Calculated properties

Compound  Symmetry  Case  Theory  Remark  Result  measured
Na2Ag2Br5  Ima2  -  r²SCAN+rVV10  -  Ag 4d partial density of states at the Fermi level per eV per Ag atom 0.48; Br 4p partial density of states at the Fermi level per eV per Br atom 0.44  -
Bi2CuPtO6  P2_1/c  -  r²SCAN  -  mean vibrational frequency 304 cm-1; first-moment Debye temperature 584 K; largest phonon band gap 19 cm-1; ZPE 56.6 meV/atom; isochoric specific heat capacity (298 K) 0.262 J/(g K)  -
Ti3CO3  P2_1/m  -  r²SCAN  -  Ti 3d partial density of states at the Fermi level per eV per Ti atom 0.51; C 2p partial density of states at the Fermi level per eV per C atom 0.030; O 2p partial density of states at the Fermi level per eV per O atom 0.048  -
CsAsS2  C2/c  -  r²SCAN+rVV10  -  distance to the convex hull 65 meV/atom; energy of cohesion 3.26 eV atom⁻¹; ρ_calc 3.35 g cm⁻³  -
Sc3PdO  I4/mcm  -  MACE-MPA-0 (machine-learned potential)  -  E_f -1.6 eV atom⁻¹  -
zinc cyanamide (ZnCN2)  R-3m  -  GGA-PBEsol  without LO-TO splitting  highest Γ-point phonon frequency 2084 cm-1  -
monoclinic HfTe3(101) contact on cubic InAs(110), fit 2  -  -  r²SCAN+rVV10 with HSE06 band edges  this method failed a lab check: a barrier's change between two metals on one substrate  electron Schottky barrier -0.0430 eV; hole Schottky barrier 0.334 eV  -
Pd8Au2Ge  C2/m  -  r²SCAN  -  ρ_calc 12.90 g cm⁻³; energy above the lowest-energy combination of other phases 24 meV/atom; energy of cohesion 4.13 eV atom⁻¹; DOS at the Fermi level 0.60 per eV per atom  -
InUBr6  R-3  -  r²SCAN+U shifted to the HSE06 gap  -  long-wavelength index of refraction 2.19; high-frequency dielectric constant 4.81; refractive index n (λ = 589 nm) 1.42; optical birefringence (λ → ∞) 0.044; birefringence (λ = 589 nm) 0.405; energy at which direct absorption first reaches 1 per micrometre 1.85 eV  -
GeSeS  P2_1/c  -  DD-RSH-CAM with spin-orbit coupling  -  calculated Eg 3.2 eV  -
Hf4ZnC3  P6_3/mmc  -  r²SCAN  -  density of states at the Fermi energy 0.20 per eV per atom  -
RbTeS3  P-1  -  r²SCAN+rVV10  -  shortest S–S bond length 2.09 angstrom; closest Te–S contact distance 2.32 angstrom; closest Rb–S contact distance 3.31 angstrom  -
Sr5Bi3N  I4/mcm  -  r²SCAN+rVV10  -  main component Vzz of the EFG tensor at N -0.70 ×10²¹ V/m²; EFG asymmetry (N) 0.00; unsigned quadrupole coupling constant (QCC) of N 0.346 MHz; highest ν_NQR(N) 0.260 MHz  -
Sr2LaZn6  P6/mmm  -  r²SCAN  -  compression modulus 45 GPa  -
SrPt2Al  R-3m  (10-11) surface, ending in half a plane of Sr over Pt  r²SCAN  -  outward shift δz of outer Sr atoms with respect to mid-slab -0.18 angstrom  -
Mn2FeRu  Pmm2  at 4 GPa  GGA-PBEsol  without LO-TO splitting  highest Γ-point phonon frequency 292 cm-1  -
FrRbSe2S2  C2/m  -  HSE  -  density of states within about 0.4 eV of the Fermi energy 0.285 states/eV per atom  -
HfNiBi  F-43m  -1.5% biaxial strain in the (110) plane  HSE  -  V/N 20 A^3/atom  -
L12 Ni3Pd  -  -  LDA  -  total magnetic moment per atom 0.5 μB per atom  Ni0.75Pd0.25 (alloy, Fm-3m): saturation moment per atom = 0.59 μB
cubic SiGe(110)/perovskite PrScO3(100) interface  -  -  r²SCAN+rVV10 with HSE06 band edges  4f levels left out  valence band step from the substrate to the film 3.94 eV; conduction band step from the substrate to the film -1.11 eV  -
In4Al2N5As  Cm  -  LDA  -  density of states within about 0.4 eV of the Fermi energy 0.078 states/eV per atom  -
Li3BiMnO6  C2  -  r²SCAN+U shifted to the HSE06 gap  -  energy at which direct absorption first reaches 1 per micrometre 3.73 eV; calculated absorption onset relative to the band gap 0.13 eV; energy at which direct absorption first reaches 10 per micrometre 4.00 eV; absorption coefficient at 589 nm from direct transitions 0.00 per μm; η_max of an ideal 0.5 μm thick solar cell (direct transitions only) 0.5 %  -
CsTlZrF6  P312  -  r²SCAN  -  E(VB) − E(VB−1) 1.35 eV  -
HgCd3InTe5I  R3c  -  HSE  -  E_f -0.4 eV atom⁻¹  -
Fr4PtS  P4/mmm  -  r²SCAN  -  closest Fr–Pt contact distance 3.59 angstrom; closest Fr–S contact distance 3.60 angstrom  -
vanadium diselenide (VSe2)  C2/m  -  r²SCAN+rVV10  -  exfoliation energy per unit area 21.3 meV Å⁻²; E_exfol/atom 71 meV/atom; exfoliation energy E_exf referenced to a more stable stacking sequence 23.1 meV Å⁻²; Fermi-level DOS of the isolated layer 0.43 per eV per atom; work function W of the 2D sheet 5.41 eV  -
Ag2GeTeO6  P-31c  -  r²SCAN shifted to the HSE06 gap  -  calculated absorption onset relative to the band gap 0.81 eV; energy at which direct absorption first reaches 10 per micrometre 4.11 eV; absorption coefficient at 589 nm from direct transitions 0.35 per μm; η_max of an ideal 0.5 μm thick solar cell (direct transitions only) 12.9 %  -
SrCaAuSb  F-43m  +0.75% uniaxial strain along [100]  r²SCAN  -  V/N 29 A^3/atom  -
NaCa2OsO6  P2_1/c  -  r²SCAN  -  calculated energy gap Eg in the insulating spin channel 1.85 eV  -
ordered Mg0.2Zn0.8Se  I-4  temperature: 600, bands: hse06, carriers: electrons, doping: 19  r²SCAN's bands fitted to HSE06's (with spin-orbit coupling)  -  HSE06+SOC band gap of the bands used 2.57 eV  -
NbS3  P21/c  interstitial H  HSE  -  E(0/-) - E_VBM 0.71 eV; E_CBM - E(0/-) 0.39 eV  -
Li3VO4·6H2O  R3  -  r²SCAN  -  unsigned quadrupole coupling constant (QCC) of V 1.05 MHz; highest ν_NQR(V) 0.224 MHz  -